formula	space group	measured	method	remark	ΔEf [eV per atom]
La2NiSiN	#11	-	DFT (r2SCAN)	-	-1.0
Nb3Te4Se2	#156	-	r²SCAN+rVV10	-	-0.7
RbMn3FeO8	Cm	-	r²SCAN+U	-	-1.9
SiRu2O6	#162	-	hybrid DFT (HSE06)	doubtful	-1.4
MgBi2Te4	#166	-	DFT (LDA)	-	-0.4
Mo2IrRh	#65	-	SCAN	-	-0.3
AgMnAlTe3	#1	-	DFT (r2SCAN)	-	-0.5
PtAgCu2	#225	-	hybrid DFT (HSE06)	doubtful: it includes the strain energy of another functional's geometry	-0.1
Nb2O5	P-1	Nb2O5 (phase not stated): formation enthalpy -463.2 kcal/mol (298 K)	DFT (r2SCAN)	-	-2.9
barringerite (diiron phosphide)	-	formation enthalpy -39 kcal/mol, or -0.564 eV/atom (298 K)	DFT-PBEsol	-	-0.5
ThCr4Al8	I4/mmm	-	DFT (r2SCAN)	-	-0.3
AgCuBr6	P312	-	LAK	doubtful: it includes the strain energy of another functional's geometry	-0.3
Fe4GaAlN2	P-6m2	-	optPBE-vdW	-	-0.1
vanadium nitride	#139	VN (Fm-3m): formation enthalpy -52 kcal/mol (298 K)	DFT (r2SCAN)	-	-1.2
Fe14CoAl	#160	-	DFT (r2SCAN)	-	-0.1
LiAgCaBr4	#74	-	r²SCAN+rVV10	-	-1.6
TlCr5Se8	C2/m	-	DFT (LDA)	-	-0.4
D03 Fe3Ga	-	-	DFT (r2SCAN)	-	-0.1
LiNpCl6	R-3	-	r²SCAN+rVV10	-	-1.9
Co2NiRh	#51	-	DFT (r2SCAN)	-	0.0
Y8GeTe4Se3	#166	-	r²SCAN+rVV10	-	-1.7
CaNi4Si2	I4/mcm	-	DFT (r2SCAN)	-	-0.5
CaNi2RhGa4	#166	-	DFT (r2SCAN)	-	-0.5
Ba4ZrN4	#2	-	hybrid DFT (HSE06)	-	-0.8
Sn3Ge2Si	#156	-	r²SCAN+rVV10	-	0.1
karrooite (MgTi2O5)	Cmcm	formation enthalpy -2508 kJ/mol (powder, 298 K, quoted from thermochemical tables)	DFT (r2SCAN)	-	-3.3
Sr2MgPt7P3	I-4m2	-	DFT (r2SCAN)	-	-1.0
ordered K0.5Na0.5BCl4	#148	-	r²SCAN+rVV10	-	-1.5
Ag2Sn3Se4	#12	-	r²SCAN+rVV10	-	-0.3
LiGeBiS3	#156	-	DFT-PBEsol	-	-0.6
Sc2RhSn6	Cmmm	-	DFT (r2SCAN)	-	-0.4
U2Ni3CuSi4	#115	-	DFT (r2SCAN)	-	-0.6